r²SCAN gives Ba2Mg3In (space group R-3m) an interband ε2 (0.5 eV) of 81, an interband ε2 (0.75 eV) of 66, an interband ε2 (1 eV) of 32, an interband ε2 (1.25 eV) of 18, an interband ε2 (1.5 eV) of 15 and an interband ε2 (2 eV) of 13.

r²SCAN gives HfNiRuAl (space group F-43m) a formation energy of -0.69 eV/atom.

r²SCAN gives Sr2InSbO6 (space group P21/c) an electron Frohlich coupling of 1.80, an electron polaron binding of 108 meV, an electron polaron mass of 0.53 m_e, a hole Frohlich coupling of 4.43, a hole polaron binding of 278 meV and a hole polaron mass of 7.0 m_e.

r2SCAN+U+rVV10 predicts that MnF2·2H2O (space group C2/m) has an energy above hull of 6 meV/atom and a density of 2.70 g/cm³.

PET-OMat-S (machine-learned potential) predicts that AgTlSSe (space group I212121) has a bulk modulus of 43 GPa.

r²SCAN gives Mg2Ga2O5 (space group P2) a magnetic moment of 0.00 μB/atom.

HSE predicts that Cd2HgBe2S5 (space group R3m) has an electron effective mass of 0.23 m_e.

r2SCAN+U+rVV10 predicts that Cu2TiF8 (space group C2/m) has a calculated least direct gap of 3.30 eV.

r2SCAN+rVV10 predicts that CuNi(CN)4 (space group Cmcm) has an effective density of valence states at 300 K of 1.4e+21 per cm³ and a distance to the next valence band of its spin of 0.00 eV.

r2SCAN+rVV10 predicts that AcHBrCl (space group R3m) has a mean Bader basin volume (Ac) of 23.4 Å³, a mean Bader basin volume (H) of 9.7 Å³, a mean Bader basin volume (Br) of 38.1 Å³ and a mean Bader basin volume (Cl) of 32.1 Å³.

GGA-PBEsol gives half-Heusler ZrCoBi (uniaxially strained by +1% along [110]) a lowest optical phonon at the zone centre (negative if imaginary) of 176.0 cm⁻¹, a mean lattice thermal conductivity at 300 K of 16.99 W/(m K) and a mean lattice thermal conductivity at 300 K with a single isotope of each element of 17.31 W/(m K). In experiments on unstrained ZrCoBi (F-43m), the thermal conductivity is 9 W/(m K) (polycrystal, 295 K, less the electrons' part).

r²SCAN predicts that Y2Cu2Ga3 (space group Cmcm) has an interband ε2 (3 eV) of 10 and an interband ε2 (5 eV) of 9.5.